{"compound": "tetragonal Ni3Pt", "space_group": "I4/mmm", "method": "r2SCAN", "abs(m_spin) on Ni (SOC) [μ_B]": 0.86, "abs(m_spin) on Pt (SOC) [μ_B]": 0.34, "net spin magnetic moment including spin–orbit interaction [μB per formula unit]": 2.69}
{"compound": "rhombohedral Bi3SbSe2Te4", "space_group": "R3m", "method": "r²SCAN+D3(BJ)", "volume [Å^3/atom]": 32.2}
{"compound": "LiAgF5", "space_group": "I-4", "method": "r2SCAN", "plasma frequency ωp [eV]": 3.07, "square root of the mean-square Fermi velocity [×10⁵ m/s]": 8.02, "resistivity–mean free path product (ρλ) [×10⁻¹⁶ Ω m²]": 41.6, "smallest principal plasma frequency [eV]": 0.06, "maximum plasma frequency [eV]": 5.32, "ρ × λ (best axis) [×10⁻¹⁶ Ω m²]": 13.9}
{"compound": "triclinic Cr2S3", "space_group": "P-1", "method": "HSE06", "theoretical Eg (direct) [eV]": 1.73, "observed": "Cr2S3 (R-3): band gap 0.98 eV (powder, UV-Vis absorption)"}